Simulation summary

With r²SCAN, we obtain for Al5P3As2 (R3m) (remark: without LO-TO splitting) a top optical phonon of 471 cm-1.
With PET-OMat-S (machine-learned potential), we obtain for InAl4As4Sb (R3m) (lattice fixed to that of InAl4P4Sb) (remark: without LO-TO splitting) a top optical phonon of 400 cm-1.
With GGA-PBEsol, we obtain for orthorhombic LaYO3 (Pnma) (remark: without LO-TO splitting) a top optical phonon of 604 cm-1.
Calculations on Mg6CrS8 (Fm-3m) with r²SCAN (remark: without LO-TO splitting) yield a top optical phonon of 320 cm-1.
Calculations on Ca4N2HI (R-3m) with PET-OMat-S (machine-learned potential) (remark: without LO-TO splitting) yield a top optical phonon of 756 cm-1.
With r²SCAN, we obtain for Ca2Si9B36C (Cm) (remark: without LO-TO splitting) a top optical phonon of 1101 cm-1.
Calculations on Hg5Se3Te2 (R3m) with Stillinger-Weber (force field) (remark: without LO-TO splitting) yield a top optical phonon of 209 cm-1.
With r²SCAN, we obtain for Y2In3Ga3Sb8 (P3m1) (remark: without LO-TO splitting) a top optical phonon of 212 cm-1.
Calculations on Al4GaN5 (Immm) (-1.2% biaxial strain parallel to (001)) with r²SCAN (remark: without LO-TO splitting) yield a top optical phonon of 812 cm-1.
With r²SCAN, we obtain for Sc3CuO6 (P-1) (-1.5% biaxial strain in the (010) plane) (remark: without LO-TO splitting) a top optical phonon of 692 cm-1.
Calculations on MnFeCo3Ni3 (Amm2) with PET-OMat-S (machine-learned potential) (remark: without LO-TO splitting) yield a top optical phonon of 285 cm-1.
Calculations on Hg3CdSe2Te2 (Pmm2) with GGA-PBEsol (remark: without LO-TO splitting) yield a top optical phonon of 170 cm-1.
Calculations on CaMnF6 (R-3) with HSE06 (remark: without LO-TO splitting) yield a top optical phonon of 653 cm-1.
Calculations on IrPtAl2 (Fm-3m) with GGA-PBEsol (remark: without LO-TO splitting) yield a top optical phonon of 322 cm-1.
With HSE06, we obtain for Zn4S3Se (I4/mmm) (remark: without LO-TO splitting) a top optical phonon of 263 cm-1.
Calculations on TiTaCu (P4/nmm) (pressurized to 9 GPa) with GAM (remark: without LO-TO splitting) yield a top optical phonon of 278 cm-1.
With rVV10, we obtain for C34H26 (P-1) (at 1 GPa) (remark: without LO-TO splitting) a top optical phonon of 3134 cm-1.
Calculations on Li2ZnGeS4 (I-42m) with PET-MAD-S 1.6 (machine-learned potential) (remark: without LO-TO splitting) yield a top optical phonon of 415 cm-1.
Calculations on HfSn2Se6 (C2/m) with rVV10 (remark: without LO-TO splitting) yield a top optical phonon of 216 cm-1.
With r²SCAN+rVV10, we obtain for LiGaI3 (P2_1/m) (remark: without LO-TO splitting) a top optical phonon of 282 cm-1.
With MACE-MPA-0 (machine-learned potential), we obtain for β-WP2 (+1% biaxial strain parallel to (100)) (remark: without LO-TO splitting) a top optical phonon of 425 cm-1. In the lab, unstrained WP2 (Cmc21) shows a highest zone-centre phonon of 550 cm⁻¹ (single crystal, Raman scattering).
Calculations on Ca3Ag2In (P4/mmm) with PET-OMat-S (machine-learned potential) (remark: without LO-TO splitting) yield a top optical phonon of 162 cm-1.
Calculations on VPt2 (I4/mmm) with PET-MAD-S 1.6 (machine-learned potential) (remark: without LO-TO splitting) yield a top optical phonon of 199 cm-1.
With HSE06, we obtain for Cd2HgZnS4 (R3m) (under uniaxial strain of +3% in the [1-100] direction, other dimensions fixed) (remark: without LO-TO splitting) a top optical phonon of 312 cm-1.